Calculations on Hf4C2N (space group No. 12) with r2SCAN meta-GGA yield a mean Bader basin volume (Hf) of 14.4 Å³, a mean Bader basin volume (C) of 13.5 Å³ and a mean Bader basin volume (N) of 12.6 Å³.
Calculations on crystalline Au3Cu in contact with a-ZrO2, interfacial oxygen 4.5 nm⁻² with r2SCAN with HSE06 band edges (remark: a learned potential made the glass; doubtful) yield a hole barrier of 1.851 eV.
With r2SCAN+rVV10, we obtain for laitakarite (Bi4Se3) (space group R-3m) (remark: without LO-TO splitting) a highest zone-center phonon frequency of 167 cm⁻¹.
With r2SCAN with HSE06 band edges, we obtain for crystalline NbTiN2 in contact with a-HfO2 (remark: a learned potential made the glass; doubtful) a hole barrier of 4.357 eV.
Calculations on LaAuO2 (space group No. 166) with r2SCAN meta-GGA yield a bulk over shear modulus of 5.39, a longitudinal sound speed of 4.09 km/s, a transverse sound speed of 1.58 km/s, a mean sound speed of 1.79 km/s, a Debye temperature of 198 K and a minimum lattice thermal conductivity of 0.56 W/(m K).
With r2SCAN+rVV10, we obtain for RePCl9 (space group P-1) a mean Bader basin volume (Re) of 13.4 Å³, a mean Bader basin volume (P) of 5.8 Å³ and a mean Bader basin volume (Cl) of 28.1 Å³.
Calculations on C18H14AuCl2PS (space group No. 2) with r2SCAN+rVV10 yield a hole mass (at 18° from b) of 10 m_e and a hole mass (at 11° from [1−1−1]) of 18 m_e.
Calculations on LaIr2Zn5 (space group No. 71) with r2SCAN meta-GGA yield a unscreened plasma energy of free electrons of 4.56 eV, a least unscreened plasma energy over polarisations of 3.85 eV, a lowest plasmon of 14.10 eV, a plasmonic quality −ε1/ε2 at 633 nm of 0.64, a sunlight absorbed by an opaque piece of 33 % and a daylight through a 10 nm film of 27 %.
Calculations on ordered Sr0.5Ca0.5YCoRuSi2 (space group No. 17) with r2SCAN meta-GGA yield a largest atomic moment of 0.11 μB, a magnetisation of 0.03 T, a size of the spin polarisation at Fermi level of 12 % and a lead of parallel spins over the best other order of 7 meV per magnetic atom.
With r2SCAN meta-GGA, we obtain for ZrRhBi (space group No. 216) (remark: signs depend on the cell's orientation) a second-harmonic coefficient (d14) of -206 pm/V.
With WC, we obtain for Y6AgIn5 (space group Cmmm) (+1.6% uniaxial strain along [001]) a density of states within about 0.4 eV of the Fermi level of 0.670 states/eV per atom.
Calculations on La2RhSn8 (space group No. 123) with r2SCAN meta-GGA yield a permittivity at 633 nm (ε1) of -12 and a permittivity at 633 nm (ε2) of 27.
Calculations on NiAs-type vanadium monosulfide (space group No. 194) with r2SCAN meta-GGA yield a density of states within about 0.2 eV of the Fermi level of 0.759 states/eV per atom and a mean Fermi velocity of 3.566 10⁵ m/s.
With HSE06 hybrid DFT, we obtain for RuTa2O7F (space group No. 65) a calculated band gap of 1.84 eV.
Calculations on a neutral vacancy on the gallium sublattice (V_Ga) (site 4 of 4) in ordered In0.25Ga0.5Al0.25Se (space group No. 156) (periodic cell with 48 atoms) with r2SCAN+D3(BJ) yield a mean outward shift of the defect site's first shell of neighbours of -0.285 Å and a largest shift of a host atom of 1.255 Å.
Calculations on Ca3SnF2 (space group Cmcm) (at 2 GPa) with HSE06 hybrid DFT (remark: doubtful) yield a hole mass (harmonic mean over directions) of 0.570 m_e.
Calculations on CaBe2Ge2-type LaIr2Si2 with PBEsol with spin–orbit coupling yield an electron phonon coupling lambda of 0.50, a three lowest branches share of lambda of 32 %, a superconducting temperature of 1.0 K, a superconducting temperature anisotropic of 1.1 K, a superconducting temperature by McMillan's formula of 1.2 K and a superconducting temperature by Allen and Dynes formula of 1.2 K. When it is measured, the superconducting temperature is 1.56 K.
Calculations on F on O's site in MgHgO2 (space group R-3m) with r2SCAN with HSE06 band edges yield a unpaired electrons (charge +1) of 0.00, a unpaired electrons (charge 0) of 1 and a unpaired electrons (charge -1) of 0.00.
Calculations on CuGa2AsS2 (space group No. 119) with r2SCAN meta-GGA yield a bulk over shear modulus of 1.95, a longitudinal sound speed of 5.32 km/s, a transverse sound speed of 2.94 km/s, a mean sound speed of 3.27 km/s, a Debye temperature of 359 K and a minimum lattice thermal conductivity of 0.85 W/(m K).
With r2SCAN+rVV10, we obtain for Cs4BiSbCl12 (space group No. 141) a quadrupole coupling size (Bi) of 15.6 MHz, a highest NQR line (Bi) of 2.60 MHz, a field gradient Vzz (Sb) of 0.54 ×10²¹ V/m², a field gradient's asymmetry (Sb) of 0.00, a quadrupole coupling size (Sb) of 7.14 MHz and a highest NQR line (Sb) of 2.14 MHz.
Calculations on plutonium disilicide (space group No. 191) with r2SCAN meta-GGA yield a plasma frequency of 1.95 eV, a rms Fermi velocity of 2.58 ×10⁵ m/s, a resistivity times mean free path of 38.8 ×10⁻¹⁶ Ω m², a lowest plasma frequency of 1.67 eV, a highest plasma frequency of 2.07 eV and a resistivity times mean free path along best axis of 35.4 ×10⁻¹⁶ Ω m².
Calculations on Bi2InO5 (space group No. 62) with r2SCAN meta-GGA yield a formation energy of -1.30 eV per atom.
Calculations on Ba4BiAsO (space group Cmcm) with r2SCAN shifted to the HSE06 gap with spin–orbit coupling yield a refractive index at 589 nm (along a) of 3.24, a refractive index at 589 nm (along b) of 3.59 and a refractive index at 589 nm (along c) of 3.24.
Calculations on Ir2ZnB2 (space group I4/mmm) with r2SCAN meta-GGA yield an elastic constant (C11) of 390 GPa, an elastic constant (C12) of 158 GPa, an elastic constant (C13) of 189 GPa, an elastic constant (C33) of 371 GPa, an elastic constant (C44) of 158 GPa and an elastic constant (C66) of 110 GPa.